Calculated properties

When cubic ZnAgPdZr in F-43m is calculated with r2SCAN, the number of 3d electrons per zinc atom in filled states is 10 and the centroid of the occupied Zn 3d PDOS (E_F = 0) is -7.24 eV.

When hexagonal RhRu3 in P-6m2 is calculated with r2SCAN, the elastic stiffness C11 is 582 GPa, the elastic stiffness C12 is 196 GPa, the elastic stiffness C13 is 178 GPa, the elastic stiffness C33 is 636 GPa and the elastic stiffness C44 is 147 GPa.

We ran HSE12s on TaPd6Zn in P4/mmm (at 3 GPa) and found that its theoretical E_g is 0.00 eV.

When Ca2YAgTe4 in P2/m is calculated with r²SCAN+rVV10, the m_e* along b is 0.25 mₑ, the m_e* along [101] is 0.29 mₑ and the m_e* along [10−1] is 9.3 mₑ.

We ran r²SCAN+rVV10 on orthorhombic TaMnTe2 in Cmce and found that its closest Mn–Te contact distance is 2.60 Å and its closest Mn–Ta contact distance is 2.67 Å.

When orthorhombic Ru5FeTa6 in Immm is calculated with r2SCAN, the DOS(E_F) (with SOC) is 0.74 per eV per atom and the cohesion energy calculated with SO coupling is 7.02 eV per atom.

We ran r²SCAN+rVV10 on RbCa2Br5 in Immm and found that its distance to the convex hull is 32 meV per atom, its cohesive energy of the solid is 3.80 eV per atom and its density ρ is 3.76 g/cm3.

We ran MACE-MPA-0 (machine-learned potential) on WNi2Ga in P4/mmm and found that its Voigt–Reuss–Hill shear modulus is 78.29 GPa, its VRH-averaged elastic modulus E is 209.9 GPa, its C11 is 316.6 GPa, its C12 is 172.7 GPa, its C13 is 189.4 GPa and its C33 is 247.9 GPa.

We ran r2SCAN on FeSn4 in I4/mmm and found that its bulk elastic modulus is 62 GPa.

When rhombohedral PtAg2F6 in R-3 is calculated with r²SCAN+rVV10, the mean net atomic charge of Ag from Bader analysis is 0.83 e, the mean net atomic charge of Pt from Bader analysis is 1.97 e and the mean net atomic charge of F from Bader analysis is -0.60 e.

We ran r²SCAN+rVV10 on La6Ge2AsTe3 in C2/m and found that its 5d-projected local density of states at the Fermi level per eV per lanthanum atom is 0.35, its 4f-projected local density of states at the Fermi level per eV per lanthanum atom is 0.041, its 4s-projected local density of states at the Fermi level per eV per germanium atom is 0.001, its 4p-projected local density of states at the Fermi level per eV per germanium atom is 0.095, its 4s-projected local density of states at the Fermi level per eV per arsenic atom is 0.001 and its 4p-projected local density of states at the Fermi level per eV per arsenic atom is 0.041.

We ran rVV10 on orthorhombic CS2 in Cmce (at p = 2 GPa) (remark: doubtful: two programs disagree under rVV10) and found that its directional harmonic mean hole mass ⟨1/m_h*⟩⁻¹ is 0.829 mₑ.

We ran LDA on tetragonal CaGe2S3 in I4/mmm and found that its directional harmonic mean hole mass ⟨1/m_h*⟩⁻¹ is 0.072 mₑ.

When V4AuInC2 in P-6m2 is calculated with r2SCAN, the imaginary part of the interband dielectric function at 0.5 eV is 37, the imaginary part of the interband dielectric function at 0.75 eV is 62, the imaginary part of the interband dielectric function at 1 eV is 41, the imaginary part of the interband dielectric function at 1.25 eV is 28, the imaginary part of the interband dielectric function at 1.5 eV is 30 and the imaginary part of the interband dielectric function at 2 eV is 27.

When orthorhombic GaAg3Ba in Fmm2 is calculated with r2SCAN, the DOS at the Fermi level is 0.45 per eV per atom.

When tetragonal Ga4Cr2Hf in I4/mmm is calculated with HSE06, the theoretical E_g is 0.00 eV.

We ran r²SCAN+U on monoclinic W2VCrO8 in C2/m and found that its density ρ is 7.67 g/cm3 and its formation energy ΔE_cp relative to the most competing phases is -2 meV per atom.

When glassy Si0.58Al0.33Sr0.09O1.12N0.42 is calculated with r²SCAN+rVV10 (remark: a learned potential made the glass; this method failed its lab check; its conductivities tend to be low), the Allen-Feldman thermal conductivity at 100 K is 0.445 W/(m K), the Allen-Feldman thermal conductivity at 150 K is 0.666 W/(m K), the Allen-Feldman thermal conductivity at 200 K is 0.827 W/(m K), the Allen-Feldman thermal conductivity at 250 K is 0.945 W/(m K), the Allen-Feldman thermal conductivity at 400 K is 1.15 W/(m K) and the Allen-Feldman thermal conductivity at 500 K is 1.22 W/(m K).

When trigonal Ir2MgSr3O9 in P-3m1 is calculated with r2SCAN (remark: has imaginary modes; without LO-TO splitting), the highest-frequency Γ mode without LO–TO splitting is 803 cm⁻¹.

When Ag2CdSiTeS3 in Cm is calculated with r²SCAN + SOC (remark: The undoped crystal's own electrons and holes change the coefficient by 10 μV/K or more up to 10¹⁸ per cm³ at 900 K, and the second set's often at heavier doping and lower temperature too. Those values hang on the gap, and on giving electrons and holes the same relaxation time. r2SCAN usually makes a gap too narrow. HSE06 gives these bands a gap of 1.49 eV), the σ/τ (undoped, best-conducting axis, 600 K) is 0.00064 ×10¹⁸ per Ω m s, the σ/τ (undoped, best-conducting axis, 900 K) is 0.025 ×10¹⁸ per Ω m s, the σ/τ (no doping, second principal direction, T = 600 K) is 0.00050 ×10¹⁸ per Ω m s, the σ/τ (no doping, second principal direction, T = 900 K) is 0.020 ×10¹⁸ per Ω m s, the smallest eigenvalue of the σ/τ tensor at zero doping and 600 K is 0.00044 ×10¹⁸ per Ω m s and the smallest eigenvalue of the σ/τ tensor at zero doping and 900 K is 0.017 ×10¹⁸ per Ω m s.

We ran r2SCAN on tetragonal IrRh3Sr8O16 in I-4 and found that its ΔH_f is -2.22 eV per atom.

When In8Ga2Bi in C2/m is calculated with r2SCAN, the ρλ product along the least favorable axis is 12.7 ×10⁻¹⁶ Ω m².

When interstitial Ta in LaTa3O9 in C2/m is calculated with DD-RSH-CAM, the (5+/4+) charge transition level above the VBM is 3.77 eV and the (5+/4+) charge transition level below the CBM is 1.16 eV.

We ran r²SCAN+U on rhombohedral In2NiPbO6 in R3 and found that its m_h* (ab plane) is 5.2 mₑ.

We ran LDA on zinc-blende HgSe and found that its atomic volume is 28.1 Å³/atom. Measurements on it find a volume of 28.15 Å³/atom (diffraction).

When monoclinic In7Mg3 in C2/m is calculated with r2SCAN, the free-carrier plasma frequency is 7.55 eV, the v_F,rms is 11.6 ×10⁵ m/s, the product of resistivity and mean free path is 10.5 ×10⁻¹⁶ Ω m², the minimum unscreened plasma frequency is 7.11 eV, the maximum plasma energy ħω_p is 7.82 eV and the ρλ along the most favorable axis is 9.77 ×10⁻¹⁶ Ω m².

We ran r²SCAN+rVV10 with HSE06 band edges on Vac_{Bi} in monoclinic Bi3LaSe6 in P2_1/m (site 2e, (x, y, z) = (0.34, 0.25, 0.44), μ limit with the lowest defect E_form) (remark: further charges may be stable) and found that its energy of formation for net charge +3 with the electron chemical potential at the VBM is 1.67 eV, its energy of formation for net charge +2 with the electron chemical potential at the VBM is 1.77 eV, its energy of formation for net charge +1 with the electron chemical potential at the VBM is 1.80 eV, its energy of formation for net charge -1 with the electron chemical potential at the VBM is 2.87 eV, its energy of formation for net charge -2 with the electron chemical potential at the VBM is 3.54 eV and its energy of formation for net charge -3 with the electron chemical potential at the VBM is 3.64 eV.

We ran rVV10 on a sheet of Hf4S7Se in Cm (1 layer) and found that its cleavage energy is 0.37 J/m^2.

We ran HSE06 + SOC on tetragonal Ca2SrBN3 in P4/mmm and found that its intrinsic S at 600 K is -229 uV/K and its intrinsic S at 900 K is -147 uV/K.

We ran r2SCAN on ν-DyBO3 (at T = 600 K) and found that its lattice contribution to the thermal conductivity is 1.8 W/(m K), its isotopically pure κ_ph is 1.9 W/(m K), its lattice thermal conductivity at a grain size of 100 nm is 1.7 W/(m K), its phonon thermal diffusivity D_ph is 0.58 mm²/s, its volumetric specific heat at constant volume is 3.20 MJ/(m³ K) and its anharmonic linewidth/frequency (heat-capacity-weighted, %) is 5.3.

When orthorhombic Ga2Pd5 in Pnma is calculated with r2SCAN, the shear modulus μ is 58 GPa and the Young's modulus E is 155 GPa.

We ran r2SCAN on orthorhombic VAg3S4 in Pmn2_1 and found that its number of 4d electrons per silver atom in filled states is 9.8, its normalized first moment of the occupied Ag 4d projected density of states about the VBM is -3.52 eV, its number of 3d electrons per vanadium atom in filled states is 3.7, its normalized first moment of the occupied V 3d projected density of states about the VBM is -2.81 eV, its number of 3p electrons per sulfur atom in filled states is 4.7 and its normalized first moment of the occupied S 3p projected density of states about the VBM is -3.24 eV.